Simulation summary

We ran HSE on FrOsF₆ (R3̄, no. 148) and found that its computed bandgap is 3.82 eV. When cesium 5-azidotetrazolate (P2₁2₁2₁, no. 19) is calculated with HSE, the computed bandgap is 4.59 eV. When CeIBr₃ (C2/m, no. 12) is calculated with HSE, the computed bandgap is 1.64 eV. We ran HSE on ZnZr₃N₄ (I4/mmm, no. 139) and found that its computed bandgap is 0.00 eV. We ran HSE12s on NbCo₃B₂ (P6/mmm, no. 191) and found that its computed bandgap is 0.00 eV. We ran r2SCAN+U on Li₃CoFeO₅ (C2/m, no. 12) and found that its computed bandgap is 0.58 eV. We ran HSE on BaLaGaSe₄ (P2₁/m, no. 11) and found that its computed bandgap is 1.93 eV. When HfTiMo₂N₄ (P2/m, no. 10) is calculated with AM05, the computed bandgap is 0.00 eV. When Ag15Cd8SnGe8BSe31 (P1) is calculated with HSEsol, the computed bandgap is 0.00 eV. We ran HSE on Cu₂HgSiTe₃Se (Cm, no. 8) and found that its computed bandgap is 0.71 eV. When Rb₂CuPtO₄ (Amm2, no. 38) is calculated with r²SCAN, the computed bandgap is 0.28 eV. When ScTi₉N₉ (P1̄, no. 2) is calculated with r²SCAN, the computed bandgap is 0.00 eV. We ran HSE on Ag₂MgMn₂O₆ (R3̄, no. 148) and found that its computed bandgap is 2.57 eV. When C18H18Bi2Br6S4 (P-1) is calculated with HSE, the computed bandgap is 3.01 eV. When zinc tetrafluoroberyllate (Cmcm, no. 63) is calculated with HSE, the computed bandgap is 7.62 eV. We ran HSE on Rb3SbO4 (Imm2) (on the lattice of Cs3SbO4) and found that its computed bandgap is 3.89 eV. When Pd₅InP (P4/mmm, no. 123) is calculated with DFT-LDA, the computed bandgap is 0.00 eV. We ran HSE on Mg(ClO₂)₂·6H₂O (P4₂/nmc, no. 137) and found that its computed bandgap is 5.12 eV. When Sr₂SnGeTe₅ (Cmc2₁, no. 36) is calculated with HSE, the computed bandgap is 0.00 eV. When ZrHf₄Co (P4/mmm, no. 123) (in the unit cell of ZrTi₄Co) is calculated with GGA-PBEsol, the computed bandgap is 0.00 eV. When La₂Se₂S (Pnma, no. 62) is calculated with HSE, the computed bandgap is 1.39 eV. We ran DD-r2SCANH with spin-orbit coupling on AgGaSeS (Cc) and found that its computed bandgap is 2.10 eV. In experiments on AgGaSeS (alloy, I-42d), the band gap is 2.33 eV (nanostructure, UV-vis absorption edge extrapolation). We ran GGA-PBEsol on the (11-20) surface of BaZn2Al (R3m) (6.5 Å film) and found that its computed bandgap is 0.00 eV. We ran DFT-LDA on CrFe₄Co (F4̄3m, no. 216) (in the unit cell of CrFe₄Pd) and found that its computed bandgap is 0.00 eV.